Formula, Space group, Case, Method, Remark, Result, measured
NbCr4Ga, F-43m, -, DFT (r2SCAN), -, shear modulus 96.8 GPa; Young's modulus 254 GPa; Poisson ratio 0.31; density 7.84 g/cm³; hydrostatic bulk modulus 223 GPa; universal anisotropy index 0.07, -
Zr2Pt2GaSb (zirconium platinum gallium antimonide), I-42d, Se_Sb center, r²SCAN with HSE06 band edges, -, unpaired electrons (charge +1) 0.00; unpaired electrons (charge 0) 1, -
gamma-BeNa2F4, -, -, DFT (r2SCAN), -, shear modulus 22.5 GPa; Young's modulus 57.6 GPa; Poisson ratio 0.28; density 2.53 g/cm³; hydrostatic bulk modulus 42.1 GPa; universal anisotropy index 0.35, density = 2.48 g/cm³ (γ (orthorhombic))
orthoferrite FeTmO3, -, -, r²SCAN+rVV10, -, volume 10.8 Å³/atom, volume = 11.10 Å³/atom (diffraction)
Ba3Sb2, P-3m1, -, DFT (r2SCAN), -, density 4.848 g/cm³; mean distance to the nearest neighbour 3.537 Å; lattice constant a 5.914 Å; lattice constant c 7.412 Å; mean distance from the Sb site to its 8 nearest neighbours 3.643 Å, -
NaLaTiO4 (sodium lanthanum titanium oxide), P4/nmm, -, DFT (r2SCAN), -, lowest optical phonon at the zone centre (negative if imaginary) 68.01 cm⁻¹; mean electronic relative permittivity 4.215; long-wavelength refractive index (mean over directions) 2.053; birefringence (extraordinary less ordinary index) -0.103, -
CaIn2, P63/mmc, -, DFT (r2SCAN), -, formation energy -0.59 eV/atom, -
intermetallic ScCu3Zn2, P63/mmc, -, DFT (r2SCAN), -, plasma frequency 5.64 eV; rms Fermi velocity 5.98 ×10⁵ m/s; resistivity times mean free path 9.75 ×10⁻¹⁶ Ω m²; lowest plasma frequency 5.60 eV; highest plasma frequency 5.71 eV; resistivity times mean free path along best axis 9.08 ×10⁻¹⁶ Ω m², -
MnNi7As2 (manganese nickel arsenide), I4/mmm, (103)-oriented surface, DFT (r2SCAN), -, work function 4.46 eV, -
intermetallic Zr4Zn2In5, P2/m, -, DFT (r2SCAN), -, mean Bader charge (Zr) 1.11 e; mean Bader charge (Zn) -0.77 e; mean Bader charge (In) -0.58 e, -
Y3GaO, Cmcm, "(001) surface, ending in Y over O", DFT (r2SCAN), -, work function 2.95 eV, -
intermetallic K2CdPb, Cmcm, p-type conduction, r²SCAN + SOC, "The undoped crystal's own electrons and holes change the coefficient by 10 μV/K or more up to 10¹⁸ per cm³ at 300 K, up to 10²⁰ at 600 K and up to 10²⁰ at 900 K, and the second set's often at heavier doping and lower temperature too. Those values, of which some even have their sign reversed, hang on the gap, and on giving electrons and holes the same relaxation time. r2SCAN usually makes a gap too narrow. HSE06 gives these bands a gap of 0.36 eV", Seebeck coefficient at 900 K (doping 1e+18 per cm³) -94 μV/K; Seebeck coefficient at 900 K (doping 1e+19 per cm³) -82 μV/K; Seebeck coefficient at 900 K (doping 1e+20 per cm³) 54 μV/K; Seebeck coefficient at 900 K (doping 1e+21 per cm³) 166 μV/K, -
Rb4NpF10 (rubidium neptunium fluoride), I4/m, -, DFT (r2SCAN), -, "sizes of spin moments (with spin-orbit coupling, Np) 0.93 μB", -
ordered W0.25Mo0.75Se2, P-6m2, Mo(3d5/2) photoemission peak, hybrid DFT (HSE06), -, binding energy from the valence band top 227.00 eV, -
Pt(111)–ML MoSe2 interface, -, -, r²SCAN+rVV10, -, unrelaxed work of separation 1.052 J/m²; spacing 2.55 Å; work function of the contact 5.858 eV; change of vacuum level on adding the sheet -1.039 eV, -
K4VS4, P42/nmc, -, hybrid DFT (HSE06), -, computed least direct gap 2.03 eV, -
amorphous Al40Si40Ca20 oxide, -, -, r²SCAN+rVV10, a learned potential made the glass; this method failed its lab check; its conductivities tend to be low, Allen-Feldman thermal conductivity at 300 K 0.959 W/(m K); thermal diffusivity at 300 K 0.472 mm²/s, -
NiBr2, R-3m, -, r²SCAN+U+rVV10, -, energy above hull 0.0 meV/atom; density 5.11 g/cm³, density = 5.098 g/cm³ (trigonal)
In3(PO4)2, I-43d, "(100) surface, ending in 0.5 In (out of 3 In) over half a plane of O, P, 2 O, 2.5 In (out of 3 In) and 2 O, from the bulk band edges", hybrid DFT (HSE06), -, surface ionization energy 7.06 eV, -
hexagonal Fe3Ge, -, -, DFT (r2SCAN), -, vibrational free energy (50 K) 34 meV/atom; vibrational free energy (100 K) 32 meV/atom; vibrational free energy (200 K) 16 meV/atom; vibrational free energy (298 K) -11 meV/atom; vibrational free energy (600 K) -134 meV/atom; vibrational free energy (1000 K) -357 meV/atom, -
intermetallic CrAu5, Cmmm, -1.2% uniaxial strain along [010], DFT (PBEsol), -, longest distance from Au to its first shell of neighbours 2.939 Å; mean transverse strain 0.561 %, -
trigonal Si3N4(10-10)/Si(110) stack, -, -, r²SCAN+rVV10, -, work of separation 3.09 J/m²; shortest distance across 1.70 Å; interface dipole -1.25 eV, -
SrTiVO5 (strontium titanium vanadium oxide), C2/c, -, DFT (r2SCAN), -, nearest neighbours (V–O) 1.77 Å; nearest neighbours (Ti–O) 1.88 Å; nearest neighbours (Sr–O) 2.47 Å, -
RbLiZn2O3 (rubidium lithium zinc oxide), P42/mnm, -, r²SCAN shifted to the HSE06 gap, -, onset of direct absorption at 1 per μm 3.67 eV; computed onset above band gap 0.02 eV; onset of direct absorption at 10 per μm 4.34 eV; direct absorption at 589 nm 0.00 per μm; efficiency of an ideal solar cell 0.5 μm thick by direct absorption 0.6 %, -
ZnN2O6, Pa-3, -, r²SCAN shifted to the HSE06 gap, -, onset of direct absorption at 10 per μm 6.77 eV; direct absorption at 589 nm 0.00 per μm; efficiency of an ideal solar cell 0.5 μm thick by direct absorption 0.0 %, -
intermetallic TiCuZn6, Amm2, -, DFT (r2SCAN), -, field gradient Vzz (Ti) 1.50 ×10²¹ V/m²; field gradient's asymmetry (Ti) 0.13; quadrupole coupling size (Ti) 8.93 MHz; highest NQR line (Ti) 1.91 MHz; field gradient Vzz (Cu) 1.33 ×10²¹ V/m²; field gradient's asymmetry (Cu) 0.20, -
Mn3ZnC2, P63/mmc, spins alternating (11-20) planes, AM05, -, density of states within about 0.4 eV of the Fermi level 0.860 states/eV per atom; largest spin moment on one atom 1.709 μB, -
intermetallic Yb4Ni6Al23, C2/m, -, DFT (r2SCAN), -, nearest neighbours (Ni–Al) 2.33 Å; nearest neighbours (Al–Al) 2.59 Å; nearest neighbours (Yb–Al) 2.98 Å, -
Ti2PbC, P63/mmc, -, DFT (r2SCAN), -, states at Fermi level with spin-orbit coupling 0.51 per eV per atom, -
Ba2CoIr3O12 (barium cobalt iridium oxide), C2/m, -, r²SCAN+U, -, shear modulus 64.6 GPa; Young's modulus 163 GPa; Poisson ratio 0.26; density 7.60 g/cm³; hydrostatic bulk modulus 113 GPa, -
AgBS2, R3c, at 300 K, DFT (r2SCAN), -, median speed (heat carriers) 1.2 km/s, -
ZnAl4As4Se, R3m, electrons, r²SCAN + SOC, -, highest power factor over relaxation time (300 K) 9.0 ×10¹⁰ W/(m K² s); highest power factor over relaxation time (600 K) 22 ×10¹⁰ W/(m K² s); highest power factor over relaxation time (900 K) 37 ×10¹⁰ W/(m K² s), -